Simulation summary

r2SCAN meta-GGA gives CuHfZrS4 (space group Imma) a mean atoms-in-molecules (AIM) charge on Cu of 0.60 e, a mean atoms-in-molecules (AIM) charge on Hf of 2.14 e, a mean atoms-in-molecules (AIM) charge on Zr of 2.04 e and a mean atoms-in-molecules (AIM) charge on S of -1.19 e. r2SCAN meta-GGA predicts that ordered Mg$_{0.4}$Zn$_{0.6}$ (space group No. 43) has a shortest Zn–Zn bond length of 2.47 angstrom and a shortest Mg–Zn bond length of 2.78 angstrom. r2SCAN meta-GGA gives La4Sn2C (space group I4/mmm) a 5d-projected electron count per La site in the occupied bands of 1.9, a 4f-projected electron count per La site in the occupied bands of 0.2, a DOS-weighted average of E − E$_F$ over occupied La 4f states of -1.26 eV, a 5s-projected electron count per Sn site in the occupied bands of 1.4, a DOS-weighted average of E − E$_F$ over occupied Sn 5s states of -6.72 eV and a 5p-projected electron count per Sn site in the occupied bands of 3.2. r2SCAN, from the optical spectrum predicts that gamma-TiAl (space group P4/mmm) has a free-carrier plasma frequency ω$_p$ of 4.23 eV. PET-MAD-S 1.6 (machine-learned potential) gives Zr$_6$GaSb$_2$ (space group No. 189) a G$_{Hill}$ of 47.31 GPa, a Young's modulus (Voigt–Reuss–Hill average) of 123.3 GPa, an elastic constant C$_{11}$ of 169.2 GPa, an elastic constant C$_{12}$ of 75.20 GPa, an elastic constant C$_{13}$ of 79.76 GPa and an elastic constant C$_{33}$ of 136.0 GPa. r2SCAN meta-GGA gives ThAl$_2$ (space group No. 227) a principal component of the electric field gradient at the thorium site of 0.00 ×10²¹ V/m², a principal component of the electric field gradient at the aluminum site of 1.41 ×10²¹ V/m², a quadrupole asymmetry parameter for aluminum of 0.00, a magnitude of e²qQ/h at the Al site of 4.99 MHz and a highest ν$_{NQR}$(Al) of 1.50 MHz. r2SCAN meta-GGA gives SrLa$_2$O$_4$ (space group No. 63) an average Bader volume of Sr of 17.7 Å^3, an average Bader volume of La of 19.0 Å^3 and an average Bader volume of O of 16.5 Å^3. r2SCAN meta-GGA predicts that Li2AgNbS4 (space group Pmn21) has a convex hull distance ΔE$_{hull}$ of 9 meV/atom, an E$_{coh}$ of 4.11 eV atom⁻¹ and a ρ of 3.19 g/cc. r2SCAN meta-GGA gives the 119Sn nuclear gamma resonance (NGR) spectrum of Y$_2$Co$_2$SnSiC (space group No. 8) a tin isomer shift referenced to SnO$_2$ or CaSnO$_3$ of 1.76 mm/s, a Sn quadrupole splitting of -0.89 mm/s, a principal component of the electric field gradient at the tin site of 10.8 ×10²¹ V/m² and a quadrupole asymmetry parameter for tin of 0.11. r2SCAN+SOC gives p-type conduction in Zr$_2$FePtSb$_2$ (space group No. 122) (remark: The undoped crystal's own electrons and holes change the coefficient by 10 μV/K or more up to 10¹⁸ per cm³ at 900 K, and the second set's often at heavier doping and lower temperature too. Those values hang on the gap, and on giving electrons and holes the same relaxation time. HSE06 gives these bands a gap of 1.54 eV) a maximum S²σ/τ at room temperature of 24 ×10¹⁰ W/(m K² s), a maximum S²σ/τ at 600 K of 54 ×10¹⁰ W/(m K² s) and a maximum S²σ/τ at 900 K of 68 ×10¹⁰ W/(m K² s). r2SCAN meta-GGA gives the (110) surface of half-Heusler ScPtSb (space group F-43m) (ending in ScPtSb over ScPtSb) a surface formation energy of 1.4 J m⁻². HSEsol gives HfS$_2$ (space group No. 194) (remark: doubtful: it includes the strain energy of another functional's geometry) an energy relative to the Fd$\bar{3}$m phase of 223.3 meV/atom. r2SCAN+U predicts that Sr3Ti2O6 (space group Immm) has a plasma frequency of 1.50 eV, an rms band velocity at the Fermi level of 3.28 ×10⁵ m/s, a product of electrical resistivity ρ and carrier mean free path λ of 72.6 ×10⁻¹⁶ Ω m², a minimum plasma frequency of 0.24 eV, a highest plasma frequency ω$_p$ in any direction of 2.58 eV and a figure of merit ρλ along the optimal transport axis of 24.9 ×10⁻¹⁶ Ω m². r2SCAN+SOC gives electrons in the conduction band of InSe$_2$ (space group No. 12) (remark: The undoped crystal's own electrons and holes change the coefficient by 10 μV/K or more up to 10¹⁸ per cm³ at 600 K and up to 10¹⁹ at 900 K, and the second set's often at heavier doping and lower temperature too. Those values hang on the gap, and on giving electrons and holes the same relaxation time. r2SCAN usually makes a gap too narrow. HSE06 gives these bands a gap of 0.87 eV) a Seebeck coefficient at room temperature and a carrier concentration of 1e+18 cm⁻³ of -296 μV/K, a Seebeck coefficient at room temperature and a carrier concentration of 1e+19 cm⁻³ of -124 μV/K, a Seebeck coefficient at room temperature and a carrier concentration of 1e+20 cm⁻³ of -74 μV/K and a Seebeck coefficient at room temperature and a carrier concentration of 1e+21 cm⁻³ of -44 μV/K. r2SCAN meta-GGA gives ordered Ga$_{0.5}$Al$_{1.5}$NP (space group No. 156) (biaxial ε$_∥$ = +1.5%, (0001) plane) a min. optical phonon freq. at Γ (imag. as negative) of 87.12 cm⁻¹. r2SCAN and r2SCAN+rVV10 gives KNaSe (space group No. 62) a maximum polar-mode LO frequency ω$_{LO}$ of 218 cm⁻¹. r2SCAN+rVV10 predicts that ZnSnSb$_2$(100) on CdSnAs$_2$(100), coincidence cell 3 has a work of separation of 1.33 J m⁻², a minimum atom–atom separation across the interface of 2.46 angstrom and an interface dipole barrier of -0.06 eV. r2SCAN+U gives V(CO$_3$)$_2$ (space group No. 14) (for T = 600 K) a wavenumber below which modes carry 50% of the heat in a polycrystal with 100 nm grains of 91 cm⁻¹ and a wavenumber below which modes carry 90% of the heat in a polycrystal with 100 nm grains of 391 cm⁻¹. r2SCAN+rVV10 predicts that TlHg$_2$PdBr$_8$ (space group No. 2) has an average electron effective mass of 3.00 m_0. r2SCAN meta-GGA predicts that silicon dissolved at low concentration in MnFe$_6$Ga$_6$ (space group No. 71) (remark: it replaces Ga) has a ΔH$_{sol}$ at saturation of 0.19 eV, a solute-induced volume change of -2.4 Å³ per solute atom and a solute magnetic moment of -0.1 μ_B. r2SCAN meta-GGA gives CoNi$_2$Pd (space group No. 123) a density of states at the Fermi level of 0.89 per eV per atom. r2SCAN+U predicts that Ag$_2$NiMnO$_4$ (space group No. 10) has a largest spin magnetic moment in an atom-centered sphere of 2.69 μ_B. r2SCAN meta-GGA gives tetragonal SrSnO$_3$ (space group No. 140) a V/N of 13 Å3/atom. Experimentally, SrSnO3 (Pnma) has a volume of 13.13 Å³/atom (diffraction). r2SCAN+rVV10 gives Ir(111) on InBi(102) a work of separation of 2.51 J m⁻², a closest atomic contact across the interface of 2.70 angstrom and a ΔΦ (Ir relative to InBi) of 1.35 eV.